Computed values

We ran DFT (r2SCAN) on La4Cu2Au5 [P2/m] and found that its hull distance is 49 meV atom⁻¹, its cohesive energy Ec is 4.39 eV per atom, its electronic density of states at the Fermi level N(EF) is 0.71 per eV per atom, its Sommerfeld parameter γ from the bare DOS at EF is 18.5 mJ/(mol K²), its density ρ is 10.39 g/cc and its formation energy E_f calculated with spin–orbit coupling (SOC) is -0.708 eV per atom.

When orthorhombic TiPtSi [Pnma, orthorhombic] is calculated with DFT (r2SCAN), the CV,m at 50 K is 14.4 J/(mol K), the CV,m at 100 K is 36.0 J/(mol K), the CV,m at 200 K is 58.2 J/(mol K), the CV,m at 298 K is 66.3 J/(mol K), the CV,m at 600 K is 72.6 J/(mol K) and the CV,m at 1000 K is 74.1 J/(mol K).

When a (110) slab of tetragonal Hf2RhZn [P4/mmm, tetragonal] (4.6 Å thick film) is calculated with PBEsol+DMFT, the electronic specific heat coefficient is 16.676 mJ/(mol K²).

When monoclinic Ta2CrMn2Re [C2/m, monoclinic] is calculated with PBEsol+DMFT, the electronic specific heat coefficient is 51.978 mJ/(mol K²).

When monoclinic RhPdGa2 [C2/m, monoclinic] is calculated with DFT (r2SCAN), the hull distance is 45 meV atom⁻¹, the cohesive energy Ec is 4.45 eV per atom, the electronic density of states at the Fermi level N(EF) is 0.34 per eV per atom, the Sommerfeld parameter γ from the bare DOS at EF is 3.20 mJ/(mol K²) and the density ρ is 10.27 g/cc.

When monoclinic Fe2Co3Ir4 [C2/m, monoclinic] is calculated with DFT (r2SCAN), the hull distance is 95 meV atom⁻¹, the cohesive energy Ec is 5.79 eV per atom, the electronic density of states at the Fermi level N(EF) is 0.84 per eV per atom, the Sommerfeld parameter γ from the bare DOS at EF is 17.73 mJ/(mol K²), the density ρ is 15.21 g/cc and the formation energy E_f calculated with spin–orbit coupling (SOC) is -0.019 eV per atom.

When hexagonal La7Ir3 [P63mc, hexagonal] is calculated with DFT (r2SCAN), the hull distance is 0.0 meV atom⁻¹, the cohesive energy Ec is 5.52 eV per atom, the electronic density of states at the Fermi level N(EF) is 1.05 per eV per atom, the Sommerfeld parameter γ from the bare DOS at EF is 24.8 mJ/(mol K²), the density ρ is 8.70 g/cc and the formation energy E_f calculated with spin–orbit coupling (SOC) is -0.621 eV per atom. As measured, La7Ir3 (P63mc) has a Sommerfeld coefficient of 49.6 mJ/(mol K²) (below 5 K, by heat capacity, on a single crystal).

When orthorhombic Pd3Te2 [Cmcm, orthorhombic] is calculated with DFT (r2SCAN), the S_vib(50 K) is 39.0 J/(mol K), the S_vib(100 K) is 98.5 J/(mol K), the S_vib(200 K) is 176.0 J/(mol K), the S_vib(298 K) is 224.0 J/(mol K), the S_vib(600 K) is 310.0 J/(mol K) and the S_vib(1000 K) is 373.5 J/(mol K).